Calculated properties

La3NiO4 (P3m1, No. 156) by r2SCAN → cell volume per atom 16.5 Å³ per atom
Ba6N6OOs2 (R-3, No. 148) by r2SCAN → cell volume per atom 21.8 Å³ per atom
Fr2I6Zr (Fm-3m, No. 225) by r2SCAN+rVV10 → cell volume per atom 44.2 Å³ per atom
O2TeY2 (I4/mmm, No. 139), at 10 GPa by PET-MAD-S 1.6 (machine-learned potential) → cell volume per atom 17.3 Å³ per atom
Al5As4InSb2 (P3m1, No. 156) by WC → cell volume per atom 25.8 Å³ per atom
B64CoHf15Mg16 (P6/mmm, No. 191) by r2SCAN → cell volume per atom 9.8 Å³ per atom
CdCu2GeS4 (I-42m, No. 121) by r2SCAN → cell volume per atom 19.8 Å³ per atom [observed: CdCu2GeS4 (Pmn21): volume 19.85 Å³/atom (diffraction)]
Ga2Mg2S3Te2 (P-3m1, No. 164) by r2SCAN+rVV10 → cell volume per atom 23.9 Å³ per atom